DFT-r2SCAN run on YIr2CuB (P4/mmm) (remark: metallic, and in good metals electrons carry most of the heat) finished: B/G ratio = 3.16, longitudinal sound velocity = 4.73 km s⁻¹, transverse sound velocity = 2.23 km s⁻¹, Debye velocity = 2.51 km s⁻¹, Debye temp. = 306 K, minimum lattice thermal conductivity = 0.86 W/mK
r²SCAN+rVV10 run on C22H14Br2N2 (Pnc2) finished: minimum C–H interatomic distance = 1.08 Å, minimum C–N interatomic distance = 1.33 Å, d_NN(C–C) = 1.39 Å, minimum C–Br interatomic distance = 1.90 Å
r²SCAN+rVV10 run on CaPbS2 (Fd-3m) finished: rigidity modulus = 36 GPa, Young's modulus E = 91 GPa
DFT-r2SCAN run on TaNiCu (P-6m2) finished: electronic density of states N(E_F) with SO coupling = 0.66 per eV per atom, atomization energy per atom with SOC = 5.42 eV/atom
PBEsol+DMFT run on Pt5Co2Sn (I4/mmm), on the lattice of Ni5Co2Sn finished: maximum dynamically screened moment of a d shell in the paramagnetic state = 0.686 Bohr magnetons, largest instantaneous d-shell moment m_inst = 1.532 Bohr magnetons, quasiparticle mass enhancement = 1.652
r²SCAN+rVV10 run on Rb6AlSb3 (P2_1/m) finished: V/N = 40 Å³ per atom; vs lab value: volume = 40.44 Å³/atom (diffraction)
r²SCAN+U run on MgFeRhO4 (P4_122) finished: effective mass of electrons = 46.00 m0
DFT-r2SCAN run on Zr2VCo2Cu (C2/m) finished: theoretical bandgap = 0.0 eV
DFT-r2SCAN run on Na3Ca2AmO6 (C2/m) finished: absolute difference between majority- and minority-spin VBM energies = 1.01 eV, conduction band edge splitting ΔE_c between spin channels = 1.65 eV
DFT-r2SCAN run on LaPd7Cu5 (Imm2) finished: interband contribution to ε_2 at 3 eV = 15, interband contribution to ε_2 at 5 eV = 5.7
r²SCAN with HSE06 band edges run on orthorhombic bismuth vanadate, N incorporated on the O sublattice, site 8d at 0.15 0.31 0.04, in the growth that favours it most finished: defect formation energy E^f for a mid-gap Fermi level = 2.76 eV
DFT-r2SCAN run on Sc2Pd3Cu4 (C2/m) finished: interband contribution to ε_2 at 3 eV = 16, interband contribution to ε_2 at 5 eV = 8.3
DFT-r2SCAN run on perovskite sodium antimonate (Pnma) finished: effective mass of electrons = 0.49 m0
DFT-r2SCAN run on Mg4RhAu2 (R-3m) finished: D(E_F) = 0.38 per eV per atom
r²SCAN+rVV10 with HSE06 band edges run on Sr3Al2As4 (C2/c), Al vacancy, in the growth that favours it most (remark: further charges may be stable) finished: defect formation energy E^f for a mid-gap Fermi level = 1.50 eV
r²SCAN+U run on Sr2BiFeO6 (P21/c) finished: B/G ratio = 2.03, longitudinal sound velocity = 6.00 km s⁻¹, transverse sound velocity = 3.27 km s⁻¹, Debye velocity = 3.65 km s⁻¹, Debye temp. = 459 K, minimum lattice thermal conductivity = 1.2 W/mK
DFT-r2SCAN run on MgCuP (Pnma) finished: maximum phonon frequency = 359 cm-1, highest LO phonon frequency at Γ = 359 cm-1, mean vibrational frequency = 204 cm-1, T_D derived from the average phonon frequency = 391 K, largest phonon band gap = 0 cm-1, zero-point energy (ZPE) = 37.9 meV/atom
r²SCAN with HSE06 band edges run on LiNbO3-type zinc metatitanate, native Zn interstitial, in the growth that favours it most (remark: further charges may be stable) finished: charge-state +2 formation energy (E_F at the VB maximum) = -4.27 eV
DFT-r2SCAN run on FeSeS (Pmn21) finished: VB1–VB2 splitting = 0.14 eV
DFT-r2SCAN run on Sr10As2Se7 (P-1), (010) surface finished: surface ionization potential (IP) = 2.9 eV
r²SCAN and r²SCAN+rVV10 run on ordered Mg0.5Hg0.5Se (Cm) finished: largest electro-optic tensor element r_ij = 10.4 pm/V, largest EO figure of merit n³r = 183 pm/V, largest n³r divided by the dielectric constant along the field = 13.7 pm/V
DFT-r2SCAN run on Se substituting for Si at the NiSi(010)/Si(001) interface, 1.69×10¹⁴ per cm² (remark: a lone dopant may differ; an idealized interface; this method failed its lab check) finished: ΔE vs. main interface site (Si site, Si interior) = 1.39 eV, relative energy (Si site in the 7th atomic layer of Si vs. main interface site) = 1.31 eV, E(Si site, 3rd atomic layer of Si) − E(main interface site) = 0.65 eV, energy change on moving the impurity from the main interface site to a substitutional site in the second atomic layer of Si = 0.00 eV, energy difference ΔE for Si-site substitution in the first Si atomic layer, measured from the main interface site = 0.20 eV, energy difference ΔE for Si-site substitution in the first NiSi atomic layer, measured from the main interface site = 0.21 eV
DFT-r2SCAN run on ScZrNi4Ga2 (P-6m2) finished: bulk modulus = 148 GPa
r²SCAN with spin–orbit coupling run on Ni2PdGa (P4/mmm) finished: spin magnetization μ₀M = 0.21 T
DFT-r2SCAN run on La2Si3 (Imm2) finished: ρ_calc = 4.76 g/cm3, signed distance to the hull of all other phases (positive above) = 63 meV/atom, atomisation energy per atom = 5.08 eV/atom, electronic DOS g(E_F) = 0.32 per eV per atom
r²SCAN+D3(BJ) run on S (sulfur) (P3_221) (remark: without LO-TO splitting) finished: highest Γ-point phonon frequency = 507 cm-1; vs lab value: S (orthorhombic S8, Fddd): highest zone-centre phonon = 470 cm⁻¹ (powder, Raman)
DFT-r2SCAN run on Ag7Ga3 (C2/m) finished: interband contribution to ε_2 at 0.5 eV = 112, interband contribution to ε_2 at 0.75 eV = 57, interband contribution to ε_2 at 1 eV = 40, interband contribution to ε_2 at 1.25 eV = 28, interband contribution to ε_2 at 1.5 eV = 22, interband contribution to ε_2 at 2 eV = 12
r²SCAN+rVV10 with HSE06 band edges run on half-Heusler LiAlGe(110) with a rhombohedral NiS(02-21) overlayer (remark: this method failed a lab check: a barrier's change between two metals on one substrate) finished: n-SBH = 0.31 eV, p-SBH = 0.02 eV
DFT-r2SCAN run on BeSeO3 (Pbca) finished: minimum Be–O interatomic distance = 1.59 Å, minimum Se–O interatomic distance = 1.68 Å
DFT-HSE06 run on C14H15NO6 (P-1) finished: theoretical smallest direct gap = 3.43 eV, theoretical E_g^SOC = 3.43 eV
DFT-HSE06 run on (010) Zn3WN4 surface (Pmn2_1), outermost layer Zn2N2, subsurface ZnWN, from the bulk band edges finished: surface ionization potential (IP) = 6.2 eV
DFT-r2SCAN run on TbDy2Pd (Pnma) (remark: 4f moments left out) finished: net magnetic moment μ = 0.1 μ_B/atom